Task: estimate the DFT-PBE result for Ti3Sn in Pm-3n, No. 223.
Answer: G 33 GPa and elastic modulus (E) 91 GPa

Q: What does DFT-PBE give for Li2MgZn in F-43m, No. 216?
A: The crystal density is 2.46 g/cm^3, the ΔE vs. competing phases is 9 meV per atom, the cohesive energy is 1.59 eV atom⁻¹ and the D(EF) is 0.37 per eV per atom.

Task: estimate the DFT (r2SCAN) result for W9ZnC8 in P-6m2, No. 187.
Answer: magnetic moment 0.00 μB/atom

Q: What does HSE06, of the electrons alone, at long wavelengths give for Ca2(CN2)F2 in P21/m?
A: The double refraction is 0.259 and the index of refraction is 1.620.

Q: What does DFT (r2SCAN) give for SiPN3 in Cc?
A: The G is 117 GPa and the elastic modulus (E) is 277 GPa.

Experimentally, TeO3 (R-3c) has a density of 5.07 g/cm³.
Task: estimate the hybrid DFT (HSE06) result for TeO3 in R-3c.
Answer: computed Eg (direct) 3.01 eV, crystal density 6.32 g/cm^3 and ΔE vs. competing phases -15 meV per atom

Task: estimate the DFT (r2SCAN) result for Ba4Si23 in Pm-3n, No. 223.
Answer: ΔHf -0.13 eV atom⁻¹

Task: estimate the r²SCAN+U result for RbMnClF3 in P-62m, No. 189.
Answer: volume per atom 20.4 Å^3/atom

Task: estimate the DFT-PBE result for BeZnS2 in P-4m2, No. 115 (uniaxial [001] strain of -2.4%).
Answer: harmonic average of the effective mass of holes over crystal directions 0.447 m_e, strain-induced change in total energy 2.661 meV per atom and axial stress under uniaxial loading (tensile positive) -1.950 GPa

When GeTe (Fm-3m) is measured, the density is 6.19 g/cm³ (β, cubic). When GeTe (R3m) is measured, the cohesive energy is 589 kJ/mol (heats of formation).
Q: What does DFT (r2SCAN) give for cubic germanium telluride?
A: The crystal density is 6.23 g/cm^3 and the cohesive energy is 3.07 eV atom⁻¹.

Experiment gives PbS (Fm-3m) a highest zone-centre phonon of 65 cm⁻¹ (at 300 K).
Task: estimate the r²SCAN+rVV10 result for PbS in Cmcm (remark: without LO-TO splitting).
Answer: maximum zone-center phonon frequency (no LO-TO splitting) 218 cm-1

Q: What does r²SCAN+rVV10 give for CuNbOCl4 in C2, No. 5?
A: The crystal density is 3.24 g/cm^3 and the cohesive energy is 4.23 eV atom⁻¹.

Task: estimate the DFT (r2SCAN) result for KCuZnF6 in R-3, No. 148.
Answer: volume per atom 13.2 Å^3/atom

Task: estimate the DFT (r2SCAN) result for ErNb3C4 in P2/c, No. 13.
Answer: bulk elastic modulus 261 GPa

Q: What does DFT-PBE give for InYAl2N4 in P-42m, No. 111?
A: The volume per atom is 13.6 Å^3/atom.

Q: What does hybrid DFT (HSE06) give for Cs2NaInSb2 in Ibam, No. 72?
A: The computed Eg (direct) is 1.39 eV.